The element Ni has a first ionization energy of 7.64 eV.

Tables give the first ionization energy of N as 14.53 eV.